Calculated properties

BaSO₄ (I4₁/amd) by r²SCAN -> volume 14.4 Å³ per atom [lab value: BaSO4 (Pnma): volume 14.45 Å³/atom (diffraction)]
Y₂Zr₄Ga₃C₃ (C2/c) by r²SCAN -> plasma frequency 2.70 eV, rms Fermi velocity 3.97 ×10⁵ m/s, resistivity times mean free path 27.4 ×10⁻¹⁶ Ω m², lowest plasma frequency 1.58 eV, highest plasma frequency 3.23 eV, resistivity times mean free path along best axis 19.6 ×10⁻¹⁶ Ω m²
Ca2V2O7 (P-1) by r²SCAN -> gap slope with pressure 12.2 meV/GPa, computed gap slope with log volume -0.84 eV, computed least direct gap slope with log volume -0.72 eV, hydrostatic bulk modulus 69.2 GPa
LaCu₂Au₄ (I4/mmm) by r²SCAN -> unscreened plasma energy of free electrons 4.51 eV, least unscreened plasma energy over polarisations 4.39 eV, lowest plasmon 10.68 eV, plasmonic quality −ε1/ε2 at 633 nm 0.60, sunlight absorbed by an opaque piece 36 %, daylight through a 10 nm film 32 %
NaC₄N₃ (P1̄) by r²SCAN -> highest phonon frequency 2305 cm-1, highest longitudinal phonon frequency at gamma 2305 cm-1, mean phonon frequency 625 cm-1, Debye temperature of the mean phonon frequency 1199 K, widest phonon gap 924 cm-1, zero point energy 116.2 meV/atom
LaCo₂Ni₃ (Cmmm) by r²SCAN -> computed band gap 0.00 eV
YGa₂BO₆ (C2/c), electron transport by r2SCAN + spin-orbit coupling -> Seebeck coefficient at 900 K (doping 1e+18 per cm³) -541 μV/K, Seebeck coefficient at 900 K (doping 1e+19 per cm³) -344 μV/K, Seebeck coefficient at 900 K (doping 1e+20 per cm³) -162 μV/K
strontium vanadate fluorapatite (Sr₅V₃O₁₂F) by r²SCAN -> electron mass (in the ab plane) 39 m_e, electron mass (along c) 7.7 m_e
Cr₃AlC₂ (P6₃/mmc) by r²SCAN -> rms displacement along one axis at 298 K (Cr) 0.062 Å, rms displacement along one axis at 298 K (Al) 0.080 Å, rms displacement along one axis at 298 K (C) 0.066 Å
Ba₃AgBiO₆ (R3̄c) by HSE06 -> electronic permittivity 4.06, refractive index 2.02, birefringence 0.082, reflectance below the gap 0.113, electronic polarisability 23.2 Å³ per formula unit
Sc₄CO₃ (C2/m) by r²SCAN -> surface energy of the lowest termination of the easiest face 1.30 J/m², work function of the lowest termination of the easiest face 2.27 eV
NiSb(0001) grown on TlInS₂(0001) by r2SCAN+rVV10 (remark: this method failed a lab check: work of separation) -> work of separation 1.08 J/m²